First-principles data

C17H14O6S (No. 2)
functional: r2SCAN+rVV10
average QTAIM charge of C: 0.19 e
average QTAIM charge of H: 0.08 e
average QTAIM charge of O: -1.25 e
average QTAIM charge of S: 3.19 e

InAsS4 (I-4), self-trapped hole
functional: r2SCAN+rVV10
polaron self-trapping energy: 0.03 eV
energy level above the valence band maximum: 0.52 eV
distortion energy E_dist: 0.49 eV

TaNbC2 (P4/nmm)
functional: r2SCAN-L
remark: doubtful: it includes the strain energy of another functional's geometry
heat of formation: -0.7 eV/atom

CaAl4O7(110) (C2/c) on a Sr2PdO3(001) (Immm) substrate
functional: r2SCAN+rVV10 with HSE06 band edges
Ev(film) - Ev(substrate): -1.93 eV
Ec(film) - Ec(substrate): 1.92 eV

Ti4ZnN3 (No. 194)
functional: HISS
N(E) within ~0.4 eV of EF: 0.330 states/eV per atom

LuTl2InCl6 (No. 146), on the lattice of ScTl2InCl6
functional: DFT-PBEsol
total (electronic + ionic) dielectric constant: 12

RbAcAu2Sb2 (No. 164)
functional: hybrid DFT (HSE06)
calculated band gap with SOC: 0.00 eV

rutile titanium dioxide (No. 136)
functional: DFT (LDA)
energy relative to anatase: 10.41 meV atom⁻¹

RaHCl (No. 129)
functional: r2SCAN+rVV10 shifted to the HSE06 gap
direct optical absorption onset E_onset at 1 μm⁻¹: 5.19 eV
calculated onset energy in excess of the band gap Eg: 0.57 eV
direct optical absorption onset E_onset at 10 μm⁻¹: 5.84 eV
direct-transition absorption coefficient α(589 nm): 0.00 per μm
limiting efficiency of a 0.5-micrometre-thick solar cell based on the direct absorption spectrum: 0.0 %

AgGaGeSe4 (I-4)
functional: r2SCAN+rVV10 and r2SCAN
strongest IR peak position: 241 cm⁻¹
absolute infrared intensity of the most intense band: 447 km/mol
total infrared intensity: 1147 km/mol
highest polar LO phonon frequency: 292 cm⁻¹

stannite copper zinc germanium sulfide, antisite zinc on the germanium sublattice (Zn_{Ge}), in the growth that favours it most
functional: r2SCAN with HSE06 band edges
remark: further charges may be stable
E_f(q = -1, EF = E_VBM): 1.91 eV
E_f(q = -2, EF = E_VBM): 2.97 eV

Ba2BiSbO6 (No. 148), -1% biaxial strain in the (0001) plane
functional: DD-RSH-CAM
calculated smallest direct gap: 4.912 eV

Pb4Ge7C5 (No. 6)
functional: DFT (r2SCAN)
average Pb-site bond length (first coordination sphere): 3.084 Å

AgB2S4O16 (No. 2)
functional: DFT (r2SCAN)
band gap pressure coefficient: 41.5 meV/GPa
calculated volume deformation potential of the band gap aV: -0.84 eV
calculated direct-gap volume deformation potential aV: -1.45 eV
bulk modulus B: 20.3 GPa

YGeSb (Cmcm)
functional: DFT (r2SCAN)
(ρλ)_max (worst transport axis): 74.3 ×10⁻¹⁶ Ω m²

β-PrZnPO
functional: DFT (r2SCAN)
EFG Vzz (Zn): 2.38 ×10²¹ V/m²
EFG asymmetry parameter η at the Zn site: 0.00
size of the Zn NMR quadrupolar coupling CQ: 7.01 MHz
maximum zinc nuclear quadrupole resonance (NQR) frequency: 2.10 MHz

Gd6BiO12 (No. 148)
functional: DFT (r2SCAN)
size of the Bi NMR quadrupolar coupling CQ: 191 MHz
maximum bismuth nuclear quadrupole resonance (NQR) frequency: 31.8 MHz

KNaTiF6 (P312), +3% biaxial strain in the (10-10) plane, other dimensions held
functional: G0W0+BSE
ground-state direct-exciton binding energy: 4.334 eV
energy of the first bright exciton: 6.685 eV
n_BSE(589 nm): 1.411

CdZnTe2(100) (P-4m2) [zincblende (110)] on a LaGaO3(001) (Pnma) substrate
functional: r2SCAN+rVV10 with HSE06 band edges
Ev(film) - Ev(substrate): 2.81 eV
Ec(film) - Ec(substrate): -1.17 eV

cuprous ferrite (No. 122)
functional: r2SCAN+U
maximum altermagnetic spin splitting: 0.16 eV
avg. altermagnetic splitting ΔE_avg: 0.025 eV
E(lowest non-altermagnetic order) − E(lowest altermagnetic order): 37.1 meV per magnetic atom

scandium oxide (No. 60), temperature: 300
functional: Boltzmann equation in PET-MAD, on a structure that the potential relaxed and DFT didn't
relative coherence contribution to the lattice thermal conductivity at 300 K (BTE, machine-learned potential): 8.00 %
τ_4ph⁻¹/τ_tot⁻¹ for heat-carrying phonons at T = 300 K (machine-learned potential, Boltzmann equation): 3.0 %
phonon mean free path at which the normalized cumulative κL reaches 0.5 (BTE with an MLFF, T = 300 K): 29.7 nm
a-axis lattice thermal conductivity at 300 K (BTE, machine-learned potential): 10.03 W/(m·K)
κL along b at 300 K (BTE, MLIP): 10.25 W/(m·K)
lattice thermal conductivity along [001] at 300 K obtained by solving the BTE with MLIP force constants: 8.45 W/(m·K)
experiment: Sc2O3 (Ia-3): thermal conductivity = 18 W/(m K) (295 K), thermal conductivity = 16.5 W/(m K) (undoped)

Na2TlFeO4 (No. 10)
functional: r2SCAN+U
energy above the ground-state hull: 54 meV atom⁻¹
crystal density: 6.36 g/cm³
ΔHf (incl. SOC): -1.476 eV/atom

Ba2CuAuP2 (No. 187)
functional: r2SCAN+rVV10
D(EF): 0.13 per eV per atom

Ba2FeIr3O12 (No. 166)
functional: DFT (r2SCAN)
n(O 2p) per atom summed over filled states: 4.9
mean energy of the filled oxygen 2p states measured from the Fermi level: -3.88 eV